Computed values

In the lab, Dy2Mo2O7 (Fd-3m) shows a band gap of 0.17 eV (single crystal, 10 K, optical conductivity).
Q: What does PBEsol+DMFT at 600 K, paramagnetic give for pyrochlore Dy2Mo2O7 (remark: 4f moments left out; 4f levels left out)?
A: The mass enhancement by DMFT is 4.11, the electronic heat capacity coefficient γ by DMFT, per formula unit is 134.9 mJ/(mol K²), the largest instantaneous local moment along one axis by DMFT is 2.15 μB, the paramagnet's largest lasting local moment along one axis by DMFT is 1.67 μB and the paramagnet's gap by DMFT is 0.0 eV.

Q: What does AM05 give for zinc-blende GeC in F-43m?
A: The calculated band gap is 1.56 eV.

Q: What does HSE06+D3 give for ordered W0.25Mo0.75Se2 in P-6m2?
A: The volume is 18.9 Å³/atom.

Task: estimate the r2SCAN+U result for Fe2GaO2(BO3) in Pbam.
Answer: electrons per atom (filled shells, B 2p) 1.0, band centre from the valence band top (filled shells, B 2p) -6.84 eV, electrons per atom (filled shells, O 2p) 5.1 and band centre from the valence band top (filled shells, O 2p) -5.08 eV